DFT results

formula, space group, system, method, result, measured
indium titanium fluoride (InTiF₄), "C2/c, no. 15", -, HSE06, "computed smallest direct band-gap energy Eg,dir 3.04 eV", -
CuAu2TaS4, P-42m, -, HSE06, "computed smallest direct band-gap energy Eg,dir 2.33 eV; computed Eg (with SOC) 1.55 eV", -
C16H10O4, P-1, -, r2SCAN+rVV10, "computed smallest direct band-gap energy Eg,dir 2.94 eV", -
RaZrN2, P4/nmm, -, r²SCAN, "computed smallest direct band-gap energy Eg,dir 1.43 eV; computed Eg (with SOC) 1.28 eV", -
MoB₂O₆, "C2, no. 5", -, HSE06, "computed smallest direct band-gap energy Eg,dir 5.87 eV; computed Eg (with SOC) 5.87 eV; crystallographic density Dx 2.57 g/cm^3; E_compound − E_competing phases 46 meV/atom", -
tetragonal gadolinium niobate, -, -, HSE06, "computed smallest direct band-gap energy Eg,dir 5.67 eV", "GdNbO4 (monoclinic fergusonite, C2/c): band gap 4.93 eV (powder, UV-vis diffuse reflectance)"
Ba2BiInS5, Cmc21, -, HSE06, "computed smallest direct band-gap energy Eg,dir 2.83 eV", -
manganese chromium tungsten oxide (Mn₃Cr₃W₂O₁₆), "P1, no. 1", -, HSE06, "computed smallest direct band-gap energy Eg,dir 1.97 eV; computed Eg (with SOC) 1.91 eV", -
lithium actinium bismuth hydride (LiAcBiH), "P3m1, no. 156", -, HSE06, "computed smallest direct band-gap energy Eg,dir 1.75 eV; computed Eg (with SOC) 1.21 eV; computed minimum direct band gap with spin-orbit coupling 1.42 eV", -
K2Li2TiSe4, I-42m, -, HSE06, "computed smallest direct band-gap energy Eg,dir 3.42 eV; computed Eg (with SOC) 3.21 eV", -
Ce3Pt3Bi4, I-43d, no spin, r²SCAN, "computed smallest direct band-gap energy Eg,dir 0.33 eV", -
Sr3Pb(CO3)4, R32, -, HSE06, "computed smallest direct band-gap energy Eg,dir 5.77 eV; computed Eg (with SOC) 4.73 eV; computed minimum direct band gap with spin-orbit coupling 4.73 eV", -